First-principles data

We ran r2SCAN meta-GGA on tetragonal MgPt₆Bi (P4/mmm, no. 123) and found that its volume is 16.3 Å³ per atom.
We ran HSE06+D3 on AgSbTe3 (C2) and found that its volume is 28.2 Å³ per atom.
When CuAu2AgIn2 (R3m) is calculated with r2SCAN meta-GGA, the volume is 21.0 Å³ per atom.
We ran HSE06 hybrid DFT on NbMnPd6 (P4/mmm) (at 10 GPa) and found that its volume is 14.4 Å³ per atom.
When orthorhombic AgScSnSeS₂ (Cmcm, no. 63) is calculated with r2SCAN meta-GGA, the volume is 23.3 Å³ per atom.
When NbO2 (C2/m) is calculated with GGA-PBEsol, the volume is 13.0 Å³ per atom. In experiments on NbO2 (I41/a), the volume is 11.68 Å³/atom (diffraction).
When rhombohedral Al₆C₃N₂ (R3̄m, no. 166) is calculated with r2SCAN+rVV10, the volume is 10.8 Å³ per atom. As measured, it has a volume of 11.08 Å³/atom (diffraction).
When tetragonal KCdCl₂Br (P4/mmm, no. 123) is calculated with r2SCAN meta-GGA, the volume is 29.6 Å³ per atom.
When trigonal In₆P₃AsSb₂ (P3m1, no. 156) is calculated with GGA-PBEsol, the volume is 28.8 Å³ per atom.
We ran r2SCAN meta-GGA on tetragonal LaTiSi (P4/nmm, no. 129) and found that its volume is 22.8 Å³ per atom.
We ran r2SCAN+rVV10 on orthorhombic LaNpTe₆ (Amm2, no. 38) and found that its volume is 31.5 Å³ per atom.
When AlBP2 (Pmn21) (+0.8% uniaxial strain along [001]) is calculated with MACE-MPA-0 (machine-learned potential), the volume is 15.8 Å³ per atom.
We ran PET-MAD-S 1.6+D3(BJ) (machine-learned potential) on monoclinic CH₅NO₂ (Pc, no. 7) (under an applied pressure of 1 GPa) and found that its volume is 8.0 Å³ per atom.
We ran r2SCAN meta-GGA on ThMnNi4 (F-43m) and found that its volume is 14.2 Å³ per atom.
When hexagonal LaTeF (P6̄m2, no. 187) is calculated with r2SCAN meta-GGA, the volume is 24.4 Å³ per atom.
When tetragonal K₂IrBr₂Cl₄ (I4/mmm, no. 139) is calculated with r2SCAN+rVV10, the volume is 26.2 Å³ per atom.
We ran r2SCAN meta-GGA on hexagonal CaNi₂Zn₉ (P6/mmm, no. 191) and found that its volume is 15.0 Å³ per atom.
We ran r2SCAN+rVV10 on tetragonal LiAg₂NbSe₄ (P4̄2m, no. 111) and found that its volume is 28.7 Å³ per atom.
We ran MS-PBEl on HfTe (P63mc) and found that its volume is 26.8 Å³ per atom.
When triclinic NiBBi (P1̄, no. 2) is calculated with r2SCAN+rVV10, the volume is 17.4 Å³ per atom.
We ran r2SCAN meta-GGA on tetragonal Ti₄NbAl₃ (P4/mmm, no. 123) and found that its volume is 16.4 Å³ per atom.
When orthorhombic Na₄Ag₃Al₁₀Si₄ (Cmmm, no. 65) is calculated with r2SCAN meta-GGA, the volume is 19.0 Å³ per atom.
When tetragonal AgMn₂InTe₄ (I4̄2m, no. 121) is calculated with r2SCAN+rVV10, the volume is 32.0 Å³ per atom.
When monoclinic Ni₄MgSb (C2/m, no. 12) is calculated with GGA-PBEsol, the volume is 12.8 Å³ per atom.
When orthorhombic BaSrMg₄In₂Ga₂ (Amm2, no. 38) is calculated with HISS, the volume is 27.1 Å³ per atom.
When orthorhombic ZnGaNO (Pca2₁, no. 29) is calculated with r2SCAN+rVV10, the volume is 11.5 Å³ per atom.
We ran HISS on orthorhombic NiCuAg (Imma, no. 74) (under an applied pressure of 4.5 GPa) and found that its volume is 12.9 Å³ per atom.
We ran r2SCAN meta-GGA on rhombohedral Zr₂Mo₃Ir (R3̄m, no. 166) and found that its volume is 17.8 Å³ per atom.
We ran r2SCAN meta-GGA on tetragonal LiCa₂PdN (P4/mmm, no. 123) and found that its volume is 18.3 Å³ per atom.
We ran r2SCAN meta-GGA on monoclinic BYF (C2/m, no. 12) and found that its volume is 14.0 Å³ per atom.
When orthorhombic Cd₂RuCl₆ (Pnnm, no. 58) is calculated with r2SCAN+rVV10, the volume is 22.2 Å³ per atom.
When orthorhombic Y₄SbSe₃ (Cmmm, no. 65) is calculated with r2SCAN+rVV10, the volume is 25.1 Å³ per atom.